DFT results

In2GeS5 (space group P1) was studied in PET-MAD-S 1.6 (machine-learned potential), where its formation energy equals -0.55 eV/atom. Rb5Li6B11O22 (space group C2) was studied in r2SCAN meta-GGA, where its elastic constant (C44) equals 29.4 GPa, its elastic constant (C55) equals 24.0 GPa, its elastic constant (C66) equals 27.6 GPa, its elastic constant (C15) equals 15.4 GPa, its elastic constant (C25) equals 3.5 GPa and its elastic constant (C35) equals 13.6 GPa. Electrons in yttrium aluminium monoclinic (Y4Al2O9) was studied in r2SCAN+SOC, where its highest power factor over relaxation time (300 K) equals 2.9 ×10¹⁰ W/(m K² s), its highest power factor over relaxation time (600 K) equals 8.0 ×10¹⁰ W/(m K² s) and its highest power factor over relaxation time (900 K) equals 13 ×10¹⁰ W/(m K² s). Within r2SCAN meta-GGA, Sc2PtAuGe2 (space group P3m1) is found to have an interband ε2 (3 eV) of 16 and an interband ε2 (5 eV) of 11. Within r2SCAN meta-GGA, Mo2RhPt6 (space group C2/m) is found to have a resistivity times mean free path along worst axis of 18.8 ×10⁻¹⁶ Ω m². Within r2SCAN+U+rVV10, Rb2MoBr5Cl (space group Fmm2) is found to have an energy above hull of 3 meV/atom and a density of 4.16 g/cm³. Within r2SCAN meta-GGA, alpha-cristobalite silicon(IV) oxide is found to have a Frohlich coupling (hole) of 3.6 and a Frohlich coupling (electron) of 1.7. Within r2SCAN+rVV10, Cd2PbAs2 (space group P-3m1) is found to have an interband ε2 (3 eV) of 24 and an interband ε2 (5 eV) of 5.7. Within HISS, a gadolinium-on-tantalum substitution (site 1 of 2) in β-bismuth orthotantalate (1 in 4) (remark: doubtful) is found to have a calculated widest gap near the Fermi level of 2.616 eV. Experimentally, undoped BiTaO4 (P-1) has a band gap of 2.77 eV (powder, UV-visible diffuse reflectance). LiBaHoS3 (space group Cmcm) was studied in r2SCAN meta-GGA, where its volume equals 23.5 Å³/atom. Within r2SCAN+rVV10, C16H10N4O4 (space group P-1) is found to have a calculated band gap of 3.30 eV. A nickel-on-strontium substitution in orthorhombic distrontium silicide (space group Pnma) (site 4c at 0.15 0.25 0.58) was studied in r2SCAN with HSE06 band edges (remark: further charges may be stable), where its unpaired electrons (charge 0) equals 2 and its unpaired electrons (charge -1) equals 1. Within r2SCAN with HSE06 band edges, a phosphorus-on-silicon substitution in wurtz-stannite Ag2ZnSiS4 (in the growth that favours it most) is found to have a formation energy with Fermi level in mid gap of 1.04 eV. Within r2SCAN+rVV10, Na4HgAs2 (space group R-3m) (at 300 K) is found to have a median free path (heat carriers) of 24 nm, a median speed (heat carriers) of 1.8 km/s and a median lifetime (heat carriers) of 13 ps. The (311) surface of CuMnCr4Se8 (space group F-43m) (ending in Cr (out of 3 Cr) over 2 Se (out of 3 Se) and Cr) was studied in r2SCAN meta-GGA, where its work function equals 4.83 eV. Within r2SCAN meta-GGA, MgPb3S3Se (space group Pmmm) is found to have a lattice constant a of 4.082 Å, a lattice constant b of 5.924 Å, a lattice constant c of 8.404 Å, a density of 6.710 g/cm³ and a mean distance to the nearest neighbour of 2.828 Å. Cs2NaTiCl6 (space group Fm-3m) (at 1.5 GPa) was studied in PET-OMat-S (machine-learned potential), where its volume equals 27.5 Å³/atom. Within r2SCAN+rVV10, La8SiBi3Te4 (space group R-3m) is found to have a colour CIELAB (L*) of 64, a colour CIELAB (a*) of 0.00, a colour CIELAB (b*) of -2 and a colour CIELAB (C*) of 2. cubic perovskite BaMoO3 (space group Pm-3m) (+1.2% biaxial strain in the (001) plane) was studied in HSE06 hybrid DFT, where its density of states within about 0.2 eV of the Fermi level equals 0.325 states/eV per atom, its energy relative to the unstrained cell equals 1.919 meV/atom and its mean in-plane stress, positive in tension equals 2.314 GPa. Within r2SCAN meta-GGA, NbAu2 (space group P6/mmm) is found to have a bulk modulus of 197 GPa. Mg6Ag5Sn (space group Immm) was studied in r2SCAN meta-GGA, where its interband ε2 (3 eV) equals 6.0 and its interband ε2 (5 eV) equals 2.2. The (10-10) surface of In3P2As (space group P63mc) (10.9 Å film) was studied in r2SCAN meta-GGA, where its calculated band gap equals 1.12 eV. BaSrY2S5 (space group Pnnm) was studied in r2SCAN meta-GGA, where its net magnetic moment equals 0.00 μB/atom. Within r2SCAN+rVV10, caesium pentafluorotellurate(IV) (space group Pnma) is found to have a Fröhlich coupling α of the electrons of 6.15, a Fröhlich coupling α of the holes of 17.04, a mean energy of the longitudinal polar phonons of 30 meV and a static permittivity behind the polarons of 5.7. A tin-on-aluminum substitution (site 3 of 3) in In4GaAl3N8 (space group P3m1) (1 in 9) was studied in PET-OMat-S (machine-learned potential), where its substitution energy equals 3.05 eV. A sulfur-on-nitrogen substitution in Si2(CN2)N2 (space group Aea2) (site 8b at 0.03 0.09 0.06) was studied in r2SCAN with HSE06 band edges, where its zero phonon line (electron capture at charge +1) equals 3.15 eV, its relaxation energy (electron capture at charge +1) equals 1.41 eV, its mean phonon energy (electron capture at charge +1) equals 102 meV, its lower bound on the Huang Rhys factor (electron capture at charge +1) equals 13.9, its classical barrier to nonradiative capture (electron capture at charge +1) equals 0.54 eV and its emission peak if radiative (electron capture at charge +1) equals 1.74 eV. Within r2SCAN+rVV10, K2Mg3Br8 (space group C2/m) is found to have a field gradient Vzz (K) of -1.64 ×10²¹ V/m², a field gradient's asymmetry (K) of 0.12, a quadrupole coupling size (K) of 2.39 MHz and a highest NQR line (K) of 1.20 MHz. RuSi(110) grown on ZnSe(110) was studied in r2SCAN+rVV10 with HSE06 band edges, where its valence offset (film less substrate) equals 1.04 eV and its conduction offset (film less substrate) equals -0.603 eV. Within r2SCAN meta-GGA, Ca3Cu2Au9 (space group Immm) is found to have a unscreened plasma energy of free electrons of 4.30 eV, a least unscreened plasma energy over polarisations of 3.73 eV, a plasmonic quality −ε1/ε2 at 633 nm of 0.59, a sunlight absorbed by an opaque piece of 34 %, a daylight through a 10 nm film of 35 % and a width of hyperbolic range of 0.00 eV. Within r2SCAN+rVV10, La6SnBi5 (space group C2/m) is found to have an electrons per atom (filled shells, La 5d) of 2.0, an electrons per atom (filled shells, La 4f) of 0.1, a band centre from the Fermi level (filled shells, La 4f) of -0.85 eV, an electrons per atom (filled shells, Sn 5s) of 1.4, a band centre from the Fermi level (filled shells, Sn 5s) of -6.23 eV and an electrons per atom (filled shells, Sn 5p) of 3.0. Pu2Tl3 (space group I4/mmm) was studied in r2SCAN meta-GGA, where its volume equals 27.9 Å³/atom. Within r2SCAN meta-GGA, ScMgIrZn (space group F-43m) is found to have a reflectance (450 nm) of 45 %, a reflectance (550 nm) of 35 %, a reflectance (633 nm) of 49 % and a reflectance (650 nm) of 53 %.